- KNbW2Se6 (P-62m): DFT-r2SCAN ε∞ (r2SCAN) 9.07
- Cd in 10 nm of Ga28In8N36: VASP (HSE06 on PBE+U geometries) log10 of the Shockley–Read–Hall lifetime -4.45 s, base-10 logarithm of the internal quantum efficiency at 10 A·cm⁻² 1.93 %
- NaTlO₂ (R3̄m, #166), under 3 GPa: MS2 me* 0.24 mₑ
- MgTe (P63mc): DFT-PBEsol volume per atom 33.4 Å^3/atom
- zinc blende BN: DFT-PBE Poisson's ratio (Voigt–Reuss–Hill average) 0.117, Vickers hardness (empirical model) 57.61 GPa, polycrystalline longitudinal sound velocity 15.94 km/s, S-wave velocity of the polycrystalline material 10.50 km/s, θD^el 1888 K [observed: Poisson's ratio = 0.121 (cubic, 298 K, isotropic aggregate average from single-crystal elastic constants), Knoop hardness = 4700 kgf/mm² (cubic, HK 50), longitudinal speed of sound = 16365 m/s (cubic, polycrystal, sintered single-phase compact), transverse speed of sound = 11200 m/s (zinc blende, orientational average, inelastic X-ray scattering), Debye temperature = 1860 K (calorimetric, T→0 limit from published cryogenic heat capacities)]
- rock-salt BaS (Fm-3m), at 6 GPa: DFT-PBE volume per atom 29.7 Å^3/atom [observed: BaS (Fm-3m) at ambient pressure: volume = 32.58 Å³/atom (diffraction)]
- La₃Po₄ (I4̄3d, #220): r²SCAN+rVV10 calculated bandgap energy 0.00 eV
- beta-VO(PO₄) (Pnma, #62): DFT-r2SCAN EST (electron) 0.51 eV, electron polaron level depth (E_CBM − ε_pol) 1.20 eV, energy level below the CBM of an electron self-trapped on V 1.20 eV
- PdCd (P4/mmm): DFT-PBEsol softest optical mode frequency at q = 0 (negative if unstable) 150.3 cm⁻¹
- InAlO₃ (R32, #155): DFT-PBEsol softest optical mode frequency at q = 0 (negative if unstable) 149.1 cm⁻¹
- Ag₃Cu₃Sn₂ (R3m, #160): DFT-PBE formation enthalpy 0.09 eV per atom
- 2H beta-GaSe, 2D slab, N = 2 layers: PBE+D3(BJ) cleavage energy Ecl 0.30 J/m²